Calculations on Zn4CdS4Te (I4/m, #87) with SevenNet-l3i5 (machine-learned potential) (remark: without LO-TO splitting) yield a top optical phonon of 252 cm⁻¹.

Calculations on holes in antiperovskite Ca3BiN (Pm-3m) with r2SCAN+SOC (remark: The undoped crystal's own electrons and holes change the coefficient by 10 μV/K or more up to 10¹⁸ per cm³ at 600 K and up to 10¹⁹ at 900 K, and the second set's often at heavier doping and lower temperature too. Those values hang on the gap, and on giving electrons and holes the same relaxation time. r2SCAN usually makes a gap too narrow. HSE06 gives these bands a gap of 0.63 eV) yield a highest power factor over relaxation time (300 K) of 2.9 ×10¹⁰ W/(m K² s), a highest power factor over relaxation time (600 K) of 7.7 ×10¹⁰ W/(m K² s) and a highest power factor over relaxation time (900 K) of 14 ×10¹⁰ W/(m K² s).

With DFT (r2SCAN), we obtain for the calcium rhodium oxide Ca2RhO4 (I41/acd, #142) a field gradient Vzz (Ca) of -4.82 ×10²¹ V/m², a field gradient's asymmetry (Ca) of 0.68, a quadrupole coupling size (Ca) of 4.76 MHz, a highest NQR line (Ca) of 0.969 MHz, a field gradient Vzz (Rh) of 6.87 ×10²¹ V/m² and a field gradient's asymmetry (Rh) of 0.00.

Calculations on cubic AlP(110)/monoclinic AlNbO4(20-1), coincidence cell 2 with r2SCAN+rVV10 with HSE06 band edges yield a valence offset (film less substrate) of 1.93 eV and a conduction offset (film less substrate) of -0.917 eV.

With DFT (r2SCAN), we obtain for ZnGa8Al5 intermetallic (I-4, #82) a colour CIELAB (L*) of 92, a colour CIELAB (a*) of 0.00, a colour CIELAB (b*) of -1 and a colour CIELAB (C*) of 1.

With SG4, we obtain for the (311) surface of CaF2 (Fm-3m) (9.8 Å film) a surface electron affinity of 1.3 eV.

Calculations on Ni2AuCd intermetallic (P4/mmm, #123) (+0.5% uniaxial strain along [100]) with hybrid DFT (HSE06) yield a lowest optical phonon at the zone centre (negative if imaginary) of 74.87 cm⁻¹.

With r2SCAN+rVV10 with HSE06 band edges, we obtain for S on Se's site in CsSnSe3 (P-1) (site 2i at 0.23 0.7 0.21, in the growth that favours it most) a formation energy with Fermi level in mid gap of 0.05 eV.

With DFT (r2SCAN), we obtain for glassy Al0.64B0.23Si0.13O1.56 (remark: a learned potential made the glass) a static dielectric constant of 6.710.

Calculations on C18H13BrO2S (P21, #4) with r2SCAN+rVV10 yield an electrons per atom (filled shells, C 2p) of 2.8, a band centre from the valence band top (filled shells, C 2p) of -5.09 eV, an electrons per atom (filled shells, H 1s) of 0.7, a band centre from the valence band top (filled shells, H 1s) of -6.04 eV, an electrons per atom (filled shells, O 2p) of 4.4 and a band centre from the valence band top (filled shells, O 2p) of -3.92 eV.

Calculations on dhcp palladium with DFT (r2SCAN) yield a nearest neighbours (Pd–Pd) of 2.76 Å.

Calculations on Rb2Se2 (P-62m) with r2SCAN+rVV10 and r2SCAN yield a largest shear thickness coupling k2 of 0.3 %, a largest clamped film e31f of 0.05 C/m² and a largest harvesting figure of 0.05 GPa.

With r2SCAN with HSE06 band edges, we obtain for a Sr-on-Hf antisite in perovskite strontium hafnium sulfide (Pnma, #62) (remark: further charges may be stable) a transition level above valence band (0/-2) of 0.88 eV and a transition level below conduction band (0/-2) of 1.44 eV.

Calculations on MoPd3 intermetallic (R-3m, #166) with DFT-PBEsol yield an elastic Debye temperature of 325.1 K.

With DFT-PBEsol, we obtain for La2CeYTi2O10 (Pm, #6) a volume of 14 Å³ per atom.

Calculations on Fm-3m TiC(100) on F-43m NiMnSb(100) with r2SCAN+rVV10 yield a work of separation of 2.76 J/m², a shortest distance across of 1.86 Å and a contact potential of 0.72 eV.

Calculations on the NbH2–Ge(001) interface with r2SCAN with HSE06 band edges (remark: this method failed its lab check) yield an electron barrier of 0.54 eV and a hole barrier of 0.11 eV.

Calculations on Th3Tl5 intermetallic (Cmcm, #63) with DFT (r2SCAN) yield a unscreened plasma energy of free electrons of 2.60 eV, a least unscreened plasma energy over polarisations of 2.48 eV, a lowest plasmon of 11.46 eV, a plasmonic quality −ε1/ε2 at 633 nm of 0.09, a sunlight absorbed by an opaque piece of 39 % and a daylight through a 10 nm film of 19 %.

With hybrid DFT (HSE06), we obtain for a (10-10)-oriented surface of Y3PtGa3Sn2 intermetallic (P-62m, #189) (18.8 Å film) a density of states within about 0.2 eV of the Fermi level of 0.297 states/eV per atom.

Calculations on the strontium platinum sulfide SrPt2S4 (P21/m, #11) with DFT (r2SCAN) yield a distance to the next valence band of 0.00 eV.

Calculations on ErAgGe (P-62m) with DFT (r2SCAN) yield a resistivity times mean free path along worst axis of 217 ×10⁻¹⁶ Ω m².

With hybrid DFT (HSE06), we obtain for the tin titanium oxide Sn2TiO4 (P42/mbc, #135) (-3% uniaxial strain along [110]) a theoretical band gap of 1.9 eV. In the lab, Sn2TiO4 (P42/mbc) shows an optical gap of 1.5 eV (roughly, the onset of the photovoltage, at an unstated temperature, by surface photovoltage spectroscopy, on a powder).

Calculations on BaIr intermetallic (P63/mmc, #194) with r2SCAN+rVV10 yield a states at Fermi level with spin-orbit coupling of 0.61 per eV per atom.

With DFT (r2SCAN), we obtain for ZrPt7 (I4/mmm) a field gradient Vzz (Zr) of -1.83 ×10²¹ V/m², a field gradient's asymmetry (Zr) of 0.00, a quadrupole coupling size (Zr) of 7.80 MHz and a highest NQR line (Zr) of 2.34 MHz.